Calculated properties

When GaNiY2 [#123] is calculated with DFT-PBEsol, the volume per atom is 20 Å^3/atom.
When BaPdCdGa [R3m] (+2% uniaxial strain along [0001], other dimensions held) is calculated with vdW-DF3-opt2, the density of states N(E) averaged over approximately EF ± 0.2 eV is 0.654 states/eV per atom and the average Fermi velocity is 4.609 10⁵ m/s.
When MgSr2BaTe4 [#10] is calculated with DFT-r2SCAN, the lowest optical phonon frequency at Γ (imaginary shown as negative) is 34.76 1/cm.
We ran r2SCAN+rVV10 on La4CaP5 [#71] and found that its C44 is 23.8 GPa, its C55 is 54.9 GPa and its C66 is 25.0 GPa.
When ordered Hg0.8Zn0.2Te [#160] is calculated with r2SCAN + spin-orbit coupling (remark: The undoped crystal's own electrons and holes change the coefficient by 10 μV/K or more up to 10¹⁹ per cm³ at 300 K, up to 10¹⁹ at 600 K and up to 10²⁰ at 900 K, and the second set's often at heavier doping and lower temperature too. Those values, of which some even have their sign reversed, hang on the overlap, and on giving electrons and holes the same relaxation time. r2SCAN can close a real gap), the undoped electrical conductivity over relaxation time at 300 K is 0.57 ×10¹⁸ per Ω m s, the undoped electrical conductivity over relaxation time at 600 K is 1.5 ×10¹⁸ per Ω m s and the undoped electrical conductivity over relaxation time at 900 K is 2.6 ×10¹⁸ per Ω m s.
When SnSrO3 [#127] is calculated with DFT-PBEsol, the median optical transition energy is 8.255 eV.
When a (010)-oriented ordered CdTe0.25Se0.75 surface [#25] (top layer CdSe, then CdSe and CdSe, from the bulk band edges) is calculated with r2SCAN+rVV10, the surface ionization energy is 5.7 eV.
When Si1−xGex (x = 0.0625)/Si1−xGex (x = 0.28125), strained to Si0.75Ge0.25 (001) is calculated with HSE06 + spin-orbit coupling, the conduction band step from Si0.9375Ge0.0625 to Si0.71875Ge0.28125 is 0.183 eV, the valence band step from Si0.71875Ge0.28125 to Si0.9375Ge0.0625 is -0.145 eV, the computed Eg(Si0.9375Ge0.0625) is 0.978 eV and the computed Eg(Si0.71875Ge0.28125) is 1.016 eV.
When MgO [#160] is calculated with PBEsol+D3(BJ), the volume per atom is 12 Å^3/atom. Experimentally, MgO (Fm-3m) has a volume of 9.34 Å³/atom (diffraction).
When SnMgAg2S4 [#40] is calculated with SevenNet-l3i5 (machine-learned potential), the B0 is 49 GPa.
We ran r2SCAN+rVV10 on an orthorhombic YAlO3(001)/orthorhombic NdGaO3(100) stack and found that its separation work is 3.80 J/m2, its shortest distance across the interface is 1.86 Å and its interface dipole Δ is -0.0737 eV.
When B2PSb [R3m] is calculated with optB88-vdW, the volume per atom is 15 Å^3/atom.
We ran DFT-PBEsol on In3NPSb [#1] and found that its volume per atom is 24 Å^3/atom.
When ZnH4C4O4 [#15] is calculated with DFT-r2SCAN, the ⟨V_Bader⟩(Zn) is 11.2 Å3, the ⟨V_Bader⟩(H) is 6.5 Å3, the ⟨V_Bader⟩(C) is 6.8 Å3 and the ⟨V_Bader⟩(O) is 16.9 Å3.
We ran DFT-r2SCAN on CuCoY2 [#38] and found that its ⟨V_Bader⟩(Y) is 17.6 Å3, its ⟨V_Bader⟩(Co) is 25.2 Å3 and its ⟨V_Bader⟩(Cu) is 23.6 Å3.
When Ba5P2O2 [#46] (at a temperature of 300 K) is calculated with r2SCAN+rVV10, the lattice thermal conductivity along the a axis is 0.53 W m⁻¹ K⁻¹, the κph ∥ b is 0.90 W m⁻¹ K⁻¹ and the c-axis phonon thermal conductivity kph is 0.87 W m⁻¹ K⁻¹.
When a (11-20)-oriented RuTaGe surface [#187] (d_slab = 8.5 Å) is calculated with DFT-HSE06, the electron work function is 4.4 eV.
When a missing rubidium atom in Rb2CdSe2O6 [#166] (growth conditions most conducive to defect formation) is calculated with r2SCAN with HSE06 band edges (remark: further charges may be stable), the E_f(q = -1, EF = E_VBM) is 2.35 eV.
When ordered GaSb0.75As0.25 [#8] is calculated with DFT-r2SCAN, the crystallographic density Dx is 5.472 g/cm3, the mean nearest-neighbor separation is 2.562 Å, the a-axis lattice constant is 15.81 Å, the b-axis lattice constant is 4.244 Å, the c lattice constant is 7.346 Å and the lattice parameter β (conventional cell) is 117.7 degrees.
We ran DFT-r2SCAN on Y8GeP3S4 [R-3m] and found that its ε″ (interband, 3 eV) is 6.5 and its ε″ (interband, 5 eV) is 6.9.
When TlCu2O2 [Imma] is calculated with r2SCAN and HSE06, the frequency of the most intense IR-active phonon is 458 1/cm, the integrated molar absorption coefficient of the strongest IR band is 620 km/mol, the total infrared intensity is 1802 km/mol and the wavenumber of the highest-lying longitudinal polar phonon is 665 1/cm.
We ran r2SCAN+rVV10 on I4/mcm Mo5Si3(101) on Cm ScAl3N4(010) [wurtzite (11-20)] (remark: this method failed a lab check: work of separation) and found that its separation work is 2.47 J/m2.
We ran SevenNet-0 (machine-learned potential) on monoclinic WNiO4 (remark: not the ground state) and found that its lowest optical phonon frequency at Γ (imaginary shown as negative) is 92.64 1/cm.
We ran r2SCAN with HSE06 band edges on Fe on Ga's site in GaAl3N4 [Pm] and found that its number of unpaired electrons in the +2 charge state is 3, its number of unpaired electrons in the +1 charge state is 4, its number of unpaired electrons in the 0 charge state is 5 and its number of unpaired electrons in the -1 charge state is 4.